K3La3HfS8 [R-3m, rhombohedral]; r²SCAN with spin–orbit coupling; r2SCAN gap with the coupling 2.47 eV
Hf5TiC2N4 [C2/m, monoclinic], (001)-plane biaxial strain: +1.5%; PBEsol; density of states within about 0.4 eV of the Fermi level 0.284 states/eV per atom; energy relative to the unstrained cell 9.661 meV/atom; mean in-plane stress, positive in tension 8.911 GPa
Ba3SrZn2Bi2Sb2 [Pm]; r²SCAN+SOC; volume 36.3 Å³/atom
HfZr2O [Cmmm, orthorhombic], keeping the HfTi2O lattice; r²SCAN; lowest optical phonon at the zone centre (negative if imaginary) 174.1 cm⁻¹; electron-phonon coupling constant λ 0.277; electrons' mean free path at 300 K 11.09 nm
MgZnSe2 [R3m], interstitial Se, in the growth that favours it most; r²SCAN+rVV10 with HSE06 band edges; formation energy with Fermi level in mid gap 1.68 eV
ZnAlSiN3 [P21]; MS-B86bl; formation energy -0.89 eV/atom
TaPdNi2 [P4/mmm, tetragonal]; LDA; density of states within about 0.2 eV of the Fermi level 1.260 states/eV per atom; mean Fermi velocity 1.983 10⁵ m/s
SrCd2P2 [P-3m1, trigonal]; HSE06; calculated smallest direct gap 1.388 eV [expt.: band gap 1.29 eV (a direct gap, at 298 K, by photoluminescence, on a powder)]
Cs9Fe2O8 [C2/c]; r²SCAN+U; states at the Fermi level per eV per atom of its element (Fe 3d) 1.05; states at the Fermi level per eV per atom of its element (O 2p) 0.95
LiMnMoO4F [Cc]; r²SCAN; lead of the best altermagnetic order over the best other -2.7 meV per magnetic atom
monoclinic zirconium dioxide [P2_1/c, monoclinic], La–La defect pair (LaZr–LaZr); HSE06 (remark: the host may rearrange around La_Zr–La_Zr(0)); transition level above valence band (0/-2) 1.19 eV; transition level below conduction band (0/-2) 4.02 eV
silver aluminium sulfide(100) [Pna2_1, orthorhombic], 16.4 Å thin film; HSE06; surface electron affinity 3.76 eV